P6₃/mmc InGaO₃ (112̄0)/Pm3̄m SrZrO₃ (100); r2SCAN+rVV10 with HSE06 band edges; valence band step from the substrate to the film 0.48 eV; conduction band step from the substrate to the film -1.07 eV
YbBaPBr (R3m); r2SCAN+rVV10; Ba 5d partial density of states at the Fermi level per eV per Ba atom 0.054; Yb 5d partial density of states at the Fermi level per eV per Yb atom 0.034; Yb 4f partial density of states at the Fermi level per eV per Yb atom 3.05; P 3p partial density of states at the Fermi level per eV per P atom 0.020; Br 4p partial density of states at the Fermi level per eV per Br atom 0.005
In₂Au₄ScLa (R3̄m); HSE; DOS within ~0.4 eV of E_F 0.370 states/eV per atom
Rb₂AsOF₅ (I4mm), +1% (110) biaxial strain; r²SCAN; wavenumber of the lowest-lying optical phonon at the Brillouin zone centre (negative if imaginary) 55.32 cm-1; average electronic part of the relative permittivity 2.033; zero-frequency electronic refractive index (directional average) 1.426
VCr₂CdO₆ (R3); r2SCAN+rVV10 (remark: doubtful: the run may have ended in a false, metastable or unconverged electronic or spin state); DOS within ~0.2 eV of E_F 0.427 states/eV per atom; near-E_F spin polarization 100 %
AgK₂Sb (Cmcm), Te at the Sb position (Te_Sb); DD-RSH-CAM; (+/0) thermodynamic transition level above the valence band edge 2.04 eV; donor ionization energy (+/0) 0.05 eV
Na₃BN₂ (P2₁/c); r²SCAN; volume 14 Å3/atom [experiment: volume = 13.87 Å³/atom (diffraction)]
In4S3 (Pnnm), holes; HSE06 + SOC; maximum power factor per unit relaxation time (PF/τ) for Seebeck magnitudes ≥ 100 μV/K at 300 K 5.2 ×10¹⁰ W/(m K² s)
BeZnTe₂ (Pmn2₁); HSE; electronic contribution to the dielectric constant 7.10; RI 2.66; optical anisotropy Δn 0.027; R (below E_g) 0.206; electronic dipole polarizability 16.1 Å³ per formula unit
GaFeO₃ (R3̄); r2SCAN+U; shear elastic modulus 96.6 GPa; E-modulus 254 GPa
SrMgRh (I4/mmm); r²SCAN; reflectance at 450 nm 44 %; reflectance at 550 nm 51 %; reflectance at 633 nm 54 %; reflectance at 650 nm 55 %
Cu₂Mg₂Y (I4/mmm); r²SCAN; Bader volume averaged over Y sites 17.6 Å3; Bader volume averaged over Mg sites 7.9 Å3; Bader volume averaged over Cu sites 32.0 Å3
ScMg3 (P4/mmm); r²SCAN; unscreened free-electron (Drude) plasma energy 4.69 eV; lowest principal unscreened plasma frequency 4.27 eV; first (lowest) plasmon energy 11.49 eV; Q_LSP (−ε′/ε″) at 633 nm 0.34; solar absorptance α_s (opaque) 36 %; visible light transmittance of a 10 nm film 27 %
Zr₈C₄O₃ (C2/m), interstitial N atom (Nᵢ); GGA-PBEsol; change in total magnetization of the cell upon insertion of one N atom 0.00 Bohr magnetons
wurtzite-stannite MgCu₂SiS₄; HSE; theoretical smallest direct band-gap energy E_g,dir 3.07 eV [experiment: band gap = 3.2 eV (powder, UV/Vis/NIR diffuse reflectance)]
Sn₂Pt₂Ca (P2₁/m); r²SCAN; Ca 3d partial density of states at the Fermi level per eV per Ca atom 0.31; Pt 5d partial density of states at the Fermi level per eV per Pt atom 0.23; Sn 5s partial density of states at the Fermi level per eV per Sn atom 0.051; Sn 5p partial density of states at the Fermi level per eV per Sn atom 0.42
Ir₅Nb₄Zr (P4/mmm); r²SCAN; Zr 4d partial density of states at the Fermi level per eV per Zr atom 1.04; Nb 4d partial density of states at the Fermi level per eV per Nb atom 0.99; Ir 5d partial density of states at the Fermi level per eV per Ir atom 0.42
Sr4CoTiO8 (Cmmm); HSE; electronic contribution to the dielectric constant 4.89; RI 2.21; optical anisotropy Δn 0.064; R (below E_g) 0.142; electronic dipole polarizability 24.6 Å³ per formula unit
Zn₂Cu₃V (P4/mmm); r²SCAN; position of the reflectivity dip 570 nm; minimum reflectance of the dip 56 %
HgCu₂SiSTe₂Se (Cm); PET-OMat-S (machine-learned potential) (remark: without LO-TO splitting); highest phonon wavenumber at q = 0 (without LO–TO splitting) 437 cm-1
Ni₅CrP₆O₂₄ (R3); r2SCAN+U; volume 12 Å3/atom
R3̄m Ca₂AsI (101̄4)/P4₂/mnm MgF₂ (100); r2SCAN+rVV10 with HSE06 band edges; valence band step from the substrate to the film 6.29 eV; conduction band step from the substrate to the film -1.24 eV
Cu₄AgNi₂Ru (R3̄m); r²SCAN; magnetic moment 0.3 μB/atom
orthorhombic InAgS₂, Fe at the In position (Fe_In); r2SCAN, against HSE06's band edges; E_A − E_V 1.51 eV; trap depth of the deepest defect level, relative to the nearest band edge 0.09 eV